Calculated properties

PBEsol gives wurtzite AlN (space group P63mc) an entropy at 298.15 K of 20.88 J/(mol K). In experiments on it, the standard entropy is 20.17 J/(mol K) (298.15 K).

PBE gives Be (space group P63/mmc) an entropy at 298.15 K of 8.869 J/(mol K). Experimentally, Be (P63/mmc) has a standard entropy of 9.44 J/(mol K) (298 K).

PBEsol gives ordered Cd0.5Zn0.5S (space group P3m1, trigonal) an entropy at 298.15 K of 66.74 J/(mol K).

PET-OMAD-S (machine-learned potential) gives α-quartz-type beryllium difluoride (BeF2) an entropy at 298.15 K of 54.66 J/(mol K). Experimentally, it has a standard entropy of 53.4 J/(mol K) (298.15 K, evaluated compilation).

PBEsol gives D022 titanium trialuminide (TiAl3) (space group I4/mmm, tetragonal) an entropy at 298.15 K of 89.44 J/(mol K). Experiment gives it a standard entropy of 94.6 J/(mol K) (γ, 298 K).

PBEsol predicts that alpha-aluminium trifluoride (AlF3) has an entropy at 298.15 K of 68.52 J/(mol K). Measurements on it find a standard entropy of 66.4 J/(mol K) (hexagonal, 298 K).

PET-OMAD-S (machine-learned potential) predicts that BePd2 (space group I4/mmm, tetragonal) has an entropy at 298.15 K of 83.85 J/(mol K).

PET-OMAD-S (machine-learned potential) predicts that GaBSb2 (space group P-4m2, tetragonal) has an entropy at 298.15 K of 122.16 J/(mol K).